Computed values

r2SCAN gives KC₂O₂N₅ (space group P-1) a hole mass (at 4° from a) of 9.5 m_e.

r2SCAN gives Ba₄Cu₂Sb₃P (space group Cm) a calculated band gap of 0.00 eV.

r2SCAN gives ThCr2Si2-type LaCo₂Si₂ a volume of 16.2 Å³/atom. As measured, LaCo2Si2 (I4/mmm) has a volume of 16.27 Å³/atom (diffraction).

r2SCAN gives Y₃ScAu₂ (space group Pmc2₁) a unscreened plasma energy of free electrons of 2.17 eV, a least unscreened plasma energy over polarisations of 1.94 eV, a lowest plasmon of 12.40 eV, a plasmonic quality −ε1/ε2 at 633 nm of 0.05, a sunlight absorbed by an opaque piece of 48 % and a daylight through a 10 nm film of 30 %.

HSE06 with spin–orbit coupling gives electrons as charge carriers in BaZnOSe (space group Cmcm) a highest power factor over relaxation time (300 K) of 5.1 ×10¹⁰ W/(m K² s), a highest power factor over relaxation time (600 K) of 15 ×10¹⁰ W/(m K² s) and a highest power factor over relaxation time (900 K) of 26 ×10¹⁰ W/(m K² s).

r2SCAN gives Ba₃Sn₄Bi (space group I4/mcm) a unscreened plasma energy of free electrons of 1.86 eV, a least unscreened plasma energy over polarisations of 1.46 eV, a lowest plasmon of 10.31 eV, a sunlight absorbed by an opaque piece of 51 %, a daylight through a 10 nm film of 31 % and a width of hyperbolic range of 0.00 eV.

r2SCAN predicts that the SrMg₄Ga(100) surface (space group Cmcm) (terminated by SrMg₄Ga over SrMg₄Ga) has an outer atoms move out from slab middle (Sr) of 0.10 Å and an outer atoms move out from slab middle (Ga) of 0.04 Å.

r2SCAN predicts that La₂NiPdCu (space group P2₁/m) has a colour CIELAB (L*) of 77, a colour CIELAB (a*) of -1, a colour CIELAB (b*) of 1 and a colour CIELAB (C*) of 2.

r2SCAN gives the AgCr₂S₄(111) surface (space group Fd-3m) (terminated by half a plane of S over S) a work function of 6.02 eV.

r2SCAN+rVV10 and r2SCAN gives TaIrSe4 (space group Cm) a mean longitudinal polar phonon of 19 meV.

r2SCAN0 gives zinc gallate spinel a calculated widest gap near the Fermi level of 5.735 eV and a calculated gap between filled and empty levels of 5.735 eV.

TASK predicts that Hf2P2Se (space group P-3m1) (remark: doubtful) has a mean electron mass of 0.38 m_e.

PBEsol predicts that IrSbP (space group P2₁/c) (+3% (001) biaxial strain) has a lowest optical phonon at the zone centre (negative if imaginary) of 94.34 cm⁻¹.

HSE06 with spin–orbit coupling gives electrons in Sr6GaN5 (space group P63/mcm) a highest power factor over relaxation time (300 K) of 2.3 ×10¹⁰ W/(m K² s), a highest power factor over relaxation time (600 K) of 6.7 ×10¹⁰ W/(m K² s) and a highest power factor over relaxation time (900 K) of 12 ×10¹⁰ W/(m K² s).

r2SCAN predicts that BeGa₂O₄ (space group R-3) has an energy of formation of -2.31 eV/atom.

r2SCAN+rVV10 gives C₈H₁₄Cu₂N₆O₅ (space group C2/c) a volume of 8.8 Å³/atom.

r2SCAN predicts that magnesium telluride (space group Fm-3m) has a bulk modulus of 50 GPa.

r2SCAN gives SrCdAsF (space group P4/nmm) an energy above hull of 25 meV/atom, a cohesive energy of 3.71 eV/atom and a density of 5.76 g/cm³.

r2SCAN gives TiCo₄Zn (space group F-43m) an energy of formation of -0.13 eV/atom.

r2SCAN predicts that LaCo3CuC (space group P6/mmm) has a bulk modulus of 153 GPa.

HSE06 predicts that NbPt3 (space group Pm-3m) (remark: without LO-TO splitting) has a top optical phonon of 168 cm-1.

r2SCAN+D3(BJ) gives VSn₂TaTe₇Se (space group Pm) (pressurized to 4 GPa) a volume of 26.1 Å³/atom.

r2SCAN with spin–orbit coupling gives electrons in NaBa2ReO6 (space group Fm-3m) a highest power factor over relaxation time (300 K) of 13 ×10¹⁰ W/(m K² s), a highest power factor over relaxation time (600 K) of 29 ×10¹⁰ W/(m K² s) and a highest power factor over relaxation time (900 K) of 35 ×10¹⁰ W/(m K² s).

r2SCAN+rVV10 gives Rb₂AgNbSe₄ (space group Fddd) an isochoric specific heat at 298 K of 0.278 J/(g K).